First-principles data

tetragonal Ga₂GeSe [I4̄2d] | r²SCAN | refractive index for light polarized perpendicular to the c axis: 3.476 | refractive index for polarisation parallel to the c-axis: 3.570
LaY2Rh3 [P-3m1] | r²SCAN | second-order elastic constant C11: 136 GPa | second-order elastic constant C12: 95.2 GPa | second-order elastic constant C13: 89.0 GPa | second-order elastic constant C33: 137 GPa | second-order elastic constant C44: 17.9 GPa | second-order elastic constant C14: 4.9 GPa
cubic FeCo₇ [Fm3̄m] | r²SCAN | crystal density: 8.87 g/cm^3 | crystal binding energy relative to isolated atoms: 4.73 eV/atom | DOS(E_F): 0.60 per eV per atom
orthorhombic Ni₂Ge | r²SCAN | ħω_p: 4.2 eV | r.m.s. band velocity at the Fermi level: 0.37 ×10⁶ m/s | electron–phonon coupling-weighted log-average phonon energy ħω_log: 14 meV | root-mean-square phonon energy ħω_2 weighted by electron–phonon coupling: 18 meV | Eliashberg function moment 2∫ω α²F(ω) dω: 100 meV² | energy below which phonons contribute 50% of the EPC constant λ: 15 meV
rhombohedral GdInTeSe [R3m] | r²SCAN + spin-orbit coupling | m_orb(Gd) for M ∥ b: 0.020 μB
hexagonal Li₃V₂Sb₄ [P6₃/mmc], u: 4.9, double counting: fixed, bands: pbesol, kelvin: 600 | PBEsol+DMFT at 600 K with U = 4.9 eV and a fixed double counting | smaller of the magnetic-ion shares of the valence and conduction band edge states in DMFT, taken as 0 when no gap exists or a wide band sets it: 0.00 %
Ca2AlAsO6 [Fm-3m] | PBEsol | calculated lowest direct bandgap: 2.135 eV
tetragonal Pd₉Ni₂Au [P4/mmm], at 3 GPa | PBEsol+DMFT | largest paramagnetic-state d-shell local moment at long times: 0.824 μB | highest instantaneous on-site magnetic moment of the d electrons: 1.053 μB
melt-quenched amorphous Hf–La–Zr–O–N (24.6 at.% Hf, 9.3 at.% La, 1.8 at.% Zr, 59.9 at.% O and 4.5 at.% N) | r²SCAN (remark: a learned potential made the glass) | ε(0): 19.537
triclinic C₁₀H₉ClN₄S [P1̄] | r²SCAN+rVV10 | average Bader volume per C atom: 9.7 Å^3 | average Bader volume per H atom: 6.4 Å^3 | average Bader volume per N atom: 13.4 Å^3 | average Bader volume per S atom: 31.9 Å^3 | average Bader volume per Cl atom: 28.4 Å^3
K2CO3 [P21/c], neutral K vacancy (12-fold site), 24-atom cell | HLE17 | net μ_spin per cell: 1 μB | maximum site-projected spin moment: 0.119 μB
rhombohedral Ba₂BiTaO₆, holes | r²SCAN + spin-orbit coupling | 900 K Seebeck coefficient when doped to 1e+18 carriers per cubic centimeter: 661 μV/K | 900 K Seebeck coefficient when doped to 1e+19 carriers per cubic centimeter: 463 μV/K | 900 K Seebeck coefficient when doped to 1e+20 carriers per cubic centimeter: 271 μV/K | 900 K Seebeck coefficient when doped to 1e+21 carriers per cubic centimeter: 114 μV/K
monoclinic BiTaO₄ [C2/c] | r²SCAN | average volume per atom: 15.7 A^3/atom [observed: BiTaO4 (Pnna): volume 13.72 Å³/atom (diffraction)]
hexagonal Sr₂Au₃In₆ [P6̄2m] | r²SCAN | second-order elastic constant C11: 94.7 GPa | second-order elastic constant C12: 46.3 GPa | second-order elastic constant C13: 41.6 GPa | second-order elastic constant C33: 82.4 GPa | second-order elastic constant C44: 20.0 GPa
wurtzite ZnO [P6₃mc], O monovacancy paired with a Ga-on-Zn substitution | r²SCAN | metastable triple donor level (2+/3+) above E_v: 0.71 eV | metastable double donor level (1+/2+) above E_v: -0.06 eV
tetragonal CuHgS₂ [I4̄2d] | TASK | calculated band gap: 0.00 eV
orthorhombic Sr₃Pt₃Zn₂ [Cmcm] | r²SCAN | N(E_F) including spin-orbit coupling: 0.37 per eV per atom
orthorhombic CsIn₂ [Imma] | r²SCAN | lowest optical-branch frequency at the BZ center (negative for an imaginary mode): 31.96 cm⁻¹
tetragonal TiAlN₂(001) [rock salt (100)]/body-centered cubic W(110) junction, lattice match 4 | r²SCAN+rVV10 | work of interfacial separation: 3.31 J/m^2 | shortest interatomic distance across the interface: 2.41 Å | contact potential difference: -3.31 eV
orthorhombic ScSbS₃ [Pnma] | HSE06 | formation energy from the elements: -1.21 eV/atom
monoclinic Y₂GaSn [P2₁/m] | r²SCAN | modulus of rigidity (G): 48.9 GPa | Young's modulus E: 120 GPa | Poisson ratio: 0.22 | crystal density: 5.92 g/cm^3 | inverse volume compressibility: 72.2 GPa | universal anisotropy index A^U: 0.44
orthorhombic BaCo₅P₃ [Cmcm] | r²SCAN+DMFT at 600 K with a fixed double counting, paramagnetic | DMFT-calculated electronic gap of the paramagnet: 0.0 eV | mass renormalisation factor within DMFT: 1.49 | γ per formula unit (DMFT): 35.4 mJ/(mol K²) | maximum instantaneous local moment along a single axis (DMFT): 1.39 μB | largest long-lived local moment along one axis in paramagnetic DMFT: 0.25 μB
orthorhombic Cs₂CuF₄ [Cmce] | HSE06 | calculated band gap: 5.11 eV
tetragonal VNi₁₂Zn₃ [P4/mmm] | r²SCAN | magnetization: 0.25 T | spin polarization of the density of states at the Fermi level: -67 %
triclinic C₁₄H₁₀BrN₃O₃S [P1̄] | HSE06 | calculated band gap: 2.58 eV
a-Al₂O₃ covered by crystalline NbTaN₂, interfacial oxygen 2 nm⁻² | r²SCAN (remark: a learned potential made the glass; this method failed its lab check) | effective work function (EWF): 4.397 eV
monoclinic Rb₃Tm₂ScTe₆ [C2/m] | r²SCAN+rVV10 (remark: 4f levels left out) | energy above the convex hull: 1 meV per atom | crystal density: 5.54 g/cm^3
pyrochlore Lu₂Ru₂O₇, interstitial Mg | r²SCAN | ΔV_rel(Mg_i): 11.1 Å^3 | change in total cell magnetisation on addition of one magnesium atom: 0.11 μB
hexagonal YScO₃ [P6₃cm], Mg-on-Sc substitution, at the chemical potential limit most favorable to the defect | r²SCAN with HSE06 band edges | defect formation energy of the +1 charge state for E_F at the valence band edge: 0.83 eV | defect formation energy of the 0 charge state for E_F at the valence band edge: 1.21 eV | defect formation energy of the -1 charge state for E_F at the valence band edge: 2.20 eV
tetragonal V₃MoCr₂ [P4/mmm] | r²SCAN | (ρλ)_max (worst transport axis): 21.8 ×10⁻¹⁶ Ω m²
YCu2InO4 [P-3m1], electrons | HSE06 + spin-orbit coupling | peak thermoelectric power factor per relaxation time at 300 K: 3.9 ×10¹⁰ W/(m K² s) | peak thermoelectric power factor per relaxation time at 600 K: 9.3 ×10¹⁰ W/(m K² s) | peak thermoelectric power factor per relaxation time at 900 K: 14 ×10¹⁰ W/(m K² s)
orthorhombic PdCuAl₃ [Cmc2₁] | r²SCAN | volume-normalised absorption cross-section of a small spherical particle in water over 400–700 nm: 10 μm²/μm³ | volume-normalised absorption cross-section of a small spherical particle in water over 700–1350 nm: 3.1 μm²/μm³